DFT results

HSE06 predicts that a Sc_In (q = 0) center (site 1 of 2) in rhombohedral ScIn2CrS6 in R3 (40-atom host supercell, chemical potentials taken from the elemental phases) (remark: doubtful: it includes the strain energy of another functional's geometry) has a formation energy of -3.65 eV.
r2SCAN gives orthorhombic La5Sn2Ge in Pbam an elastic constant (C11) of 61.5 GPa, an elastic constant (C12) of 30.0 GPa, an elastic constant (C13) of 42.9 GPa, an elastic constant (C22) of 80.8 GPa, an elastic constant (C23) of 35.9 GPa and an elastic constant (C33) of 82.3 GPa.
PBE0 predicts that rocksalt NaI has a volume of 34.1 Å³/atom. In experiments on it, the volume is 33.90 Å³/atom (diffraction).
r2SCAN predicts that orthorhombic ordered Mg1.5Zn0.5Au in Cmmm (under uniaxial strain of -3% in the [010] direction, other dimensions fixed) has an energy relative to the unstrained cell of 7.600 meV/atom and a uniaxial stress, positive in tension of -4.592 GPa.
rVV10 gives trigonal ordered NbS1.25Se0.75 in P3m1 a lowest optical phonon at the zone centre (negative if imaginary) of 10.45 cm⁻¹.
r²SCAN+rVV10 gives C10H8ClN3O2 in P-1 a field gradient Vzz (Cl) of 34.8 ×10²¹ V/m², a field gradient's asymmetry (Cl) of 0.09, a quadrupole coupling size (Cl) of 68.7 MHz and a highest NQR line (Cl) of 34.4 MHz.
HSE06 + spin-orbit coupling predicts that holes in the valence band of tetragonal Ba2Ca2BiSbO in I4mm has a Seebeck coefficient at 600 K (doping 1e+18 per cm³) of 365 μV/K, a Seebeck coefficient at 600 K (doping 1e+19 per cm³) of 256 μV/K and a Seebeck coefficient at 600 K (doping 1e+20 per cm³) of 89 μV/K.
r2SCAN gives tetragonal Sc4Ru5Ga in P4/mmm an electrons per atom (filled shells, Sc 3d) of 1.8, a band centre from the Fermi level (filled shells, Sc 3d) of -1.84 eV, an electrons per atom (filled shells, Ru 4d) of 7.5, a band centre from the Fermi level (filled shells, Ru 4d) of -1.74 eV, an electrons per atom (filled shells, Ga 4s) of 1.1 and a band centre from the Fermi level (filled shells, Ga 4s) of -7.03 eV.
r²SCAN+rVV10 gives rhombohedral Cu3Pt3Te8 in R-3m a computed band gap with spin-orbit coupling of 0.00 eV.
r2SCAN gives orthorhombic CaBiTaO5 in Pbca a bulk modulus of 74 GPa.
r2SCAN predicts that monoclinic Ti2VS4 in C2/m has a field gradient Vzz (Ti) of -3.21 ×10²¹ V/m², a field gradient's asymmetry (Ti) of 0.33, a quadrupole coupling size (Ti) of 19.2 MHz, a highest NQR line (Ti) of 4.07 MHz, a field gradient Vzz (V) of 1.02 ×10²¹ V/m² and a field gradient's asymmetry (V) of 0.81.
HSE06 predicts that Cl on O's site in Y3BiO3 in C2/m (site 4i at 0.06 0 0.19) has a transition level above valence band (+1/0) of 0.30 eV, a transition level below conduction band (+1/0) of 0.41 eV, a transition level above valence band (0/-1) of 0.37 eV and a transition level below conduction band (0/-1) of 0.34 eV.